formula; symmetry; system; functional; elastic shear modulus [GPa]; modulus of elasticity in tension [GPa]; experimental value
F4GaK; No. 174; -; DFT-r2SCAN; 18; 43; -
YU4N5; P4/nmm; no spin; DFT-r2SCAN; 84.2; 224; -
GdCo3Be2; P6/mmm; -; DFT-r2SCAN; 81; 200; -
BrH2Na3O2; No. 11; -; DFT-PBE; 3; 9; -
AlB2; P6/mmm; -; DFT-PBE; 115; 286; Young's modulus = 500 GPa (platelet)
CuInLa2Se5; No. 36; -; r2SCAN+rVV10; 32; 83; -
AlCs6Sb3; No. 11; -; r2SCAN+rVV10; 9; 23; -
rock-salt GdS; -; -; DFT-r2SCAN; 48; 123; -
CrB-type CoZr; -; -; DFT-r2SCAN; 42; 114; CoZr (Pm-3m): shear modulus = 49.2 GPa (polycrystal, 296 K, ultrasonic), Young's modulus = 132 GPa (polycrystal, 296 K, ultrasonic)
Y2NbBe4S; P3m1; -; DFT-r2SCAN; 47; 119; -
Li5Zr6As8; R-3m; -; DFT-r2SCAN; 54; 135; -
NaNbB3H; Cmcm; -; DFT-r2SCAN; 37; 90; -
HgLi4P2; No. 160; -; DFT-r2SCAN; 35; 84; -
FNSi; No. 156; -; r2SCAN+rVV10; 50.2; 126; -
Al4Ba; No. 139; -; DFT-r2SCAN; 37; 91; -
ZrCuSiAs-type LaZnAsO; P4/nmm; -; DFT-r2SCAN; 42; 106; -
Rh2IrZn5; Pnma; -; r2SCAN+rVV10; 52; 143; -
CeOF2; P21/c; -; DFT-r2SCAN; 44; 119; -
PSiTaW3; No. 5; -; DFT-r2SCAN; 129; 335; -
UCo2B2; I4/mmm; -; DFT-r2SCAN; 123; 289; -
ScZr3; No. 194; -; DFT-r2SCAN; 46; 117; -
InPd5Se; No. 123; -; DFT-r2SCAN; 41; 112; -
Cs2I6KY; No. 225; -; r2SCAN+rVV10; 5; 14; -
AuBiLu; No. 194; -; DFT-r2SCAN; 23; 62; -